First-principles data

tetragonal RuGa3 intermetallic [P42/mnm], start: HSE06 by GW (G0W0@HSE06) -> computed band-gap energy 0.75 eV
HZO (HfZrO4) [I-4m2], constrained to the HfTiO4 lattice by HSE06 hybrid DFT -> computed band-gap energy 5.89 eV
rhombohedral strontium carbonate (SrCO3) [R3m] by an optimally tuned hybrid with spin-orbit coupling -> computed band-gap energy 8.58 eV
rhombohedral germanium carbide (GeC) [R-3m], uniaxial strain ∥ [1-100]: +3%, transverse dimensions constant by DFT (PBEsol) -> computed band-gap energy 0.34 eV
monoclinic V2CdO2Cl4 [P21/c] by HSE06 hybrid DFT -> computed band-gap energy 3.07 eV
Sr2PtH4 [I4/mmm] by DD-r2SCANH with spin-orbit coupling -> computed band-gap energy 1.58 eV
Nb2CN [P4/mmm] by DFT-LDA -> computed band-gap energy 0.00 eV
monoclinic zirconium nitride iodide (ZrNI) [P21/m] by HSE06 hybrid DFT -> computed band-gap energy 2.70 eV
barite-type barium selenate by r2SCANh -> computed band-gap energy 5.99 eV
orthorhombic cesium palladium sulfide Cs2PdS2 [Immm] by HSE06 hybrid DFT -> computed band-gap energy 2.21 eV
monoclinic NaInC2O6 [P2/c] by HSE06 hybrid DFT -> computed band-gap energy 5.05 eV
tetragonal Al2PSb [P-4m2] by HSE06 hybrid DFT -> computed band-gap energy 1.20 eV
wurtzite silicon carbide, initially wurtzite by DFT-LDA -> computed band-gap energy 2.25 eV; vs expt.: band gap 3.2 eV (2H)
tetragonal barium silver sulfide BaAg2S2 [I41/amd] by r2SCAN meta-GGA -> computed band-gap energy 2.46 eV
orthorhombic platinum nickel germanide PtNiGe2 [Pmn21] by DFT (PBEsol) -> computed band-gap energy 0.00 eV
hexagonal aluminum iodate (Al(IO3)3) [P63] by r2SCAN meta-GGA -> computed band-gap energy 4.00 eV
hexagonal potassium tantalum nitride KTaN2 [P63/mmc] by HSE06 hybrid DFT -> computed band-gap energy 2.09 eV; vs expt.: KTaN2 (Pbca): band gap 2.5 eV (powder, diffuse reflectance)
monoclinic zirconyl sulfate (ZrO(SO4)) [C2/c] by r2SCAN meta-GGA -> computed band-gap energy 3.91 eV
WSi [Pm-3m], on the lattice of RuSi by optB88-vdW -> computed band-gap energy 0.00 eV
RbAsSe2 [P21/c] by r2SCAN+rVV10 -> computed band-gap energy 1.95 eV
monoclinic Ca2SrC3S [P21] by BEEF-vdW -> computed band-gap energy 1.03 eV
RbOCN [P4mm] by HSE06 hybrid DFT -> computed band-gap energy 5.66 eV
cubic GeTe [Fm-3m] by HSE06 hybrid DFT -> computed band-gap energy 0.50 eV; vs expt.: GeTe (R3m): optical gap 0.8 eV (crystalline, approximate absorption edge, probably Burstein-shifted above the true gap)
NaMg2AlS4 [Cm] by HSE06 hybrid DFT -> computed band-gap energy 2.80 eV